DFT results

We ran DFT (LDA) on GeC [P63/mmc] (-1.2% uniaxial strain along [0001]) and found that its lowest zone-centre optic mode frequency (negative when imaginary) is 27.39 cm-1. When In₂CdCu₂Se₅ [Cm] is calculated with GW (G₀W₀@HSE06), the quasiparticle renormalization factor Z at the VBM is 0.72 and the QP weight at the CBM is 0.77. We ran DFT-r2SCAN on In₄NiMg [Cmcm] and found that its volume-specific absorption cross-section σ_abs/V of a small sphere in H₂O (400–700 nm) is 9.8 μm²/μm³ and its volume-specific absorption cross-section σ_abs/V of a small sphere in H₂O (700–1350 nm) is 2.8 μm²/μm³. When an Oᵢ center in Ti₃N₂ [R-3c] is calculated with DFT-r2SCAN, the net spin moment change of the simulation cell after inserting one oxygen atom is 0.00 μB. We ran DFT-PBEsol on GaB₂P₂Sb [P3m1] (at 10 gigapascals) and found that its lowest zone-centre optic mode frequency (negative when imaginary) is 76.81 cm-1. We ran DFT-r2SCAN on Al₂Ca₃As₄ [Pnnm] (at a temperature of 600 K) and found that its median phonon group velocity (heat-carrying modes, κ_max direction) is 2.1 km s⁻¹ and its median phonon scattering time for heat-carrying modes in the direction of best heat conduction is 4.1 ps. When BiMgSbF₁₂ [P1] is calculated with vdW-DF2, the E_mix (ref. MgBi₂F₁₂ and MgSb₂F₁₂, both P-1) is 0.636 meV per atom. When Ir₂TbGe₂ [P4/nmm] is calculated with DFT-r2SCAN, the √⟨u²⟩ per Cartesian component for Tb at 298 K is 0.090 Å, the √⟨u²⟩ per Cartesian component for Ir at 298 K is 0.076 Å and the √⟨u²⟩ per Cartesian component for Ge at 298 K is 0.080 Å. We ran DFT-r2SCAN on W₂V₁₁ [R-3m] and found that its modulus of elasticity in shear is 67.3 GPa, its Young's modulus of elasticity is 179 GPa, its transverse contraction ratio is 0.33, its ρ is 8.46 g/cc, its hydrostatic bulk modulus is 178 GPa and its A^U is 0.25. We ran DFT-r2SCAN on the Al₅Co₂ (10-10) surface [P6₃/mmc] (outermost layer half a layer of Al, subsurface Al) and found that its out-of-plane displacement of outer aluminum atoms (positive away from the slab centre) is -0.02 Å. When Pt₃Ir [R-3m] is calculated with DFT-r2SCAN, the calculated band gap is 0.0 eV. When SrGa2Si4 [Cmc21] is calculated with DFT-r2SCAN, the heat of formation is -0.2 eV per atom. We ran PBEsol+SOC on AlCo₂Mn [Fm-3m] (+2.4% biaxial strain parallel to (111), zero out-of-plane strain) and found that its total magnetic moment per atom is 1.0 μB per atom. Experiment gives unstrained AlCo2Mn (Fm-3m) a saturation moment per atom of 0.99 μB (polycrystal, 5 K, SQUID magnetometry). We ran DFT-r2SCAN on SiTe2 [I-42d] and found that its ρ is 4.53 g/cc and its cohesive energy (E_coh) is 3.17 eV per atom. As measured, SiTe2 (phase not stated) has a density of 4.39 g/cm³. We ran DFT-PBEsol on HfZnCu₂S₄ [I-42m] ((001)-plane biaxial strain: +1.6%) (remark: doubtful) and found that its mean high-frequency relative permittivity is 8.588 and its mean long-wavelength refractive index is 2.931. When GdSO₅H [P2₁/c] is calculated with DFT-r2SCAN, the avg. Bader charge (Gd) is 2.31 e, the avg. Bader charge (H) is 0.60 e, the avg. Bader charge (S) is 4.12 e and the avg. Bader charge (O) is -1.41 e. We ran DFT-r2SCAN on CuHoGe [P6₃mc] and found that its electron–phonon mass-enhancement parameter λ is 0.12, its percentage of the electron-phonon coupling constant λ from the three lowest branches is 21 %, its superconducting transition temperature neglecting 4f magnetic moments is 0.00 K, its T_c (anisotropic gap, no 4f moments) is 0.00 K, its Sommerfeld constant γ including the electron-phonon factor (1 + λ) is 1.0 mJ/(K² mol of formula units) and its density of states at the Fermi level for both spins is 0.13 per eV per atom. When Al₂Mn₃Si₃O₁₂ [Ia-3d] is calculated with r2SCAN+U, the volume is 10 Å³ per atom. In experiments on it, the volume is 9.79 Å³/atom (261 K, diffraction). We ran DFT-r2SCAN on Ir6Zn5Ga [Immm] and found that its 4p orbital population per Ga atom (occupied states) is 2.5 and its Ga 4p-band center vs. E_F (occupied states) is -4.48 eV. When Au₅Sb₃ [P4/mmm] is calculated with DFT-r2SCAN, the spectral reflectance R(λ) at 450 nm is 74 %, the spectral reflectance R(λ) at 550 nm is 77 %, the spectral reflectance R(λ) at 633 nm is 80 % and the spectral reflectance R(λ) at 650 nm is 80 %. When BiNaSe₂ [R-3m] is calculated with r2SCAN+rVV10, the heat of formation is -0.9 eV per atom. When Tm5OsTe4 [I4/m] is calculated with r2SCAN+rVV10, the ρ is 9.24 g/cc, the formation energy with respect to competing phases is 31 meV per atom and the DOS at E_F is 0.48 per eV per atom. When HfSn2SSe5 [P3m1] (+1.5% uniaxial strain along [1-100]) is calculated with HSE06+D3 (remark: doubtful: two programs disagree under rev-vdW-DF2), the orientationally averaged effective hole mass (harmonic average) is 0.512 mₑ. When Ti₂MnBa₃O₈ [P-3m1] is calculated with r2SCAN+U, the zz component of the Mn electric-field-gradient tensor in its principal axis system is -2.47 ×10²¹ V/m², the EFG asymmetry parameter η at the Mn site is 0.00, the modulus of the manganese nuclear quadrupole coupling e²Qq/h is 19.7 MHz, the highest Mn NQR frequency is 5.91 MHz, the zz component of the Ti electric-field-gradient tensor in its principal axis system is -4.61 ×10²¹ V/m² and the EFG asymmetry parameter η at the Ti site is 0.00. When EuK₂P₄O₁₂ [I-4] is calculated with r2SCAN shifted to the HSE06 gap, the refractive index at 589 nm (E ⊥ c) is 1.56 and the refractive index n in the crystallographic c direction at λ = 589 nm is 1.57. We ran r2SCAN+rVV10 on NpCs₂Br₂Cl₄ [I4/mmm] and found that its electron DOS effective mass is 7.4 mₑ, its conduction band effective density of states N_c at 300 K is 5.1e+20 cm^-3, its energy difference from the first conduction band to the next with the same spin is 0.00 eV, its opposite-spin CB edge relative to the overall CB minimum is 0.54 eV, its hole effective mass m_h* is 9.0 mₑ and its hole density-of-states effective mass is 8.1 mₑ. When GdRbP₂S₆ [P-1] is calculated with r2SCAN+rVV10, the E_above_hull is 0.0 meV per atom, the cohesive energy (E_coh) is 4.20 eV per atom and the ρ is 3.41 g/cc. We ran r2SCAN+SOC on VBaRbS₄ [P2₁/m] and found that its VB spin splitting is 0.00 meV, its α (VB spin splitting) is 0.00 eV Å, its conduction band spin-splitting energy is 0.00 meV and its linear spin-splitting coefficient of the conduction band is 0.00 eV Å. We ran DFT-PBEsol on tetragonal YNbO4 [I41/a] (-0.75% uniaxial strain along [001]) and found that its volume is 12 Å³ per atom. In experiments on unstrained YNbO4 (C2/c), the volume is 12.36 Å³/atom (diffraction). We ran DFT-r2SCAN on MgCuAg2 [I-4m2] and found that its 3d orbital population per Cu atom (occupied states) is 9.8, its Cu 3d-band center vs. E_F (occupied states) is -2.69 eV, its 4d orbital population per Ag atom (occupied states) is 9.9 and its Ag 4d-band center vs. E_F (occupied states) is -5.27 eV. We ran AM05 on magnesium aluminum oxide spinel and found that its calculated largest eigenvalue gap in the neighborhood of the Fermi level is 5.432 eV and its calculated E_gap (HOMO-LUMO) is 5.432 eV. When AlIn₂NAs₂ [I-4m2] is calculated with PET-OMAD-S (machine-learned potential), the Voigt–Reuss–Hill shear modulus is 36.21 GPa, the E_VRH is 93.96 GPa, the C11 is 140.3 GPa, the C12 is 35.52 GPa, the C13 is 59.55 GPa and the C33 is 106.3 GPa.